Y₂ZnIn₃ (Pmm2) was studied in r2SCAN, where its volume equals 23.9 Å³/atom. Within r2SCAN, Ti₃Mn₄AlH (I4̄m2) is found to have a volume of 13.5 Å³/atom. Within rVV10, HGaO₂ (Cmc2₁) is found to have a volume of 9.2 Å³/atom. Experiment gives HGaO2 (Pnma) a volume of 8.19 Å³/atom (diffraction). Ba2CaMgPb2 (Pmc21) (1 + 1 superlattice) was studied in PBEsol, where its volume equals 34.9 Å³/atom. Within r2SCAN, Ca₂SnGeN₄ (Pmn2₁) is found to have a volume of 15.2 Å³/atom. Within r2SCAN, YbZnIn (P6₃/mmc) is found to have a volume of 22.7 Å³/atom. Mg₈IrSn₂ (Immm) was studied in r2SCAN, where its volume equals 21.1 Å³/atom. Within r2SCAN, Cu₃TaSe₂S₂ (Cmm2) is found to have a volume of 21.7 Å³/atom. Ca₃MgMnO₆ (R3̄c) was studied in r2SCAN+U, where its volume equals 11.5 Å³/atom. SiSe (Cmcm) was studied in vdW-DF-cx, where its volume equals 24.6 Å³/atom. NiZnAsBr (P3̄m1) was studied in r2SCAN+rVV10, where its volume equals 18.4 Å³/atom. YCrBr₆ (C2) was studied in r2SCAN+U+rVV10, where its volume equals 30.4 Å³/atom.